DFT results

- Ba1 Ca4 Pd2 (Ima2): r2SCAN meta-GGA ΔE_hull 83 meV atom⁻¹, cohesive energy 3.04 eV per atom, density of states at the Fermi level 0.66 per eV per atom, band-structure Sommerfeld coefficient γ_band 10.85 mJ/(mol K²), density 3.52 g cm⁻³
- Co2 Sn3 (P63/mmc): r2SCAN meta-GGA ΔE_hull 89 meV atom⁻¹, cohesive energy 3.76 eV per atom, density of states at the Fermi level 0.34 per eV per atom, band-structure Sommerfeld coefficient γ_band 3.95 mJ/(mol K²), density 8.35 g cm⁻³, formation enthalpy with spin-orbit coupling 0.091 eV per atom
- Au1 Co1 S2 (C2/c): PBEsol+DMFT Sommerfeld coefficient γ 0.940 mJ/(mol K²)
- Ir6 Sc1 V1 (P4/mmm): PBEsol+DMFT Sommerfeld coefficient γ 15.288 mJ/(mol K²)
- P2 Ru2 Yb1 (I4/mmm): r2SCAN meta-GGA vibrational entropy at 50 K 12.0 J/(mol K), vibrational entropy at 100 K 41.5 J/(mol K), vibrational entropy at 200 K 97.0 J/(mol K), vibrational entropy at 298 K 139.0 J/(mol K), vibrational entropy at 600 K 221.0 J/(mol K), vibrational entropy at 1000 K 283.5 J/(mol K)
- Bi2O2Se (bismuth oxyselenide) (I4/mmm): DFT (PBEsol) entropy at 298.15 K 170.25 J/(mol K) [measured: standard entropy = 179.9 J/(mol K) (298 K, temperature dependence of measured decomposition pressure)]
- Nb1 Si1 (Cmcm): r²SCAN, harmonic, at constant volume lattice specific heat at 298 K in the harmonic approximation (r2SCAN) 42.8 J/(mol K)
- As4 Be1 Cd1 Si2 (I-4): r2SCAN meta-GGA min. optical phonon freq. at Γ (imag. as negative) 78.63 1/cm, direction-averaged CLTE at 300 K 5.729 ppm/K, mean Gruneisen parameter ⟨γ⟩ (300 K) 0.766, Cp at 300 K 174.96 J/(mol K), entropy at 298.15 K 220.08 J/(mol K)
- Au1 Zn7 (Fm-3m): r2SCAN meta-GGA ΔE_hull 58 meV atom⁻¹, cohesive energy 1.75 eV per atom, density of states at the Fermi level 0.31 per eV per atom, band-structure Sommerfeld coefficient γ_band 5.84 mJ/(mol K²), density 9.30 g cm⁻³, formation enthalpy with spin-orbit coupling -0.037 eV per atom
- B4 Ba1 O12 Sb2 (C2/c): r2SCAN meta-GGA constant-volume heat capacity at 50 K 48 J/(mol K), constant-volume heat capacity at 100 K 118 J/(mol K), constant-volume heat capacity at 200 K 220 J/(mol K), constant-volume heat capacity at 298 K 289 J/(mol K), constant-volume heat capacity at 600 K 395 J/(mol K), constant-volume heat capacity at 1000 K 441 J/(mol K)
- SiO2 (silica) (I-43m): r2SCAN meta-GGA vibrational entropy at 50 K 3.6 J/(mol K), vibrational entropy at 100 K 11.1 J/(mol K), vibrational entropy at 200 K 27.9 J/(mol K), vibrational entropy at 298 K 43.2 J/(mol K), vibrational entropy at 600 K 80.7 J/(mol K), vibrational entropy at 1000 K 114.6 J/(mol K) [measured: SiO2 (β): standard entropy = 10.06 cal/(mol K) (298 K)]
- amorphous Al38Nb11Te51 oxide: r²SCAN+rVV10 (remark: a learned potential made the glass) lattice vibrational entropy at 300 K 2.37 k_B per atom, zero-point energy 73.2 meV atom⁻¹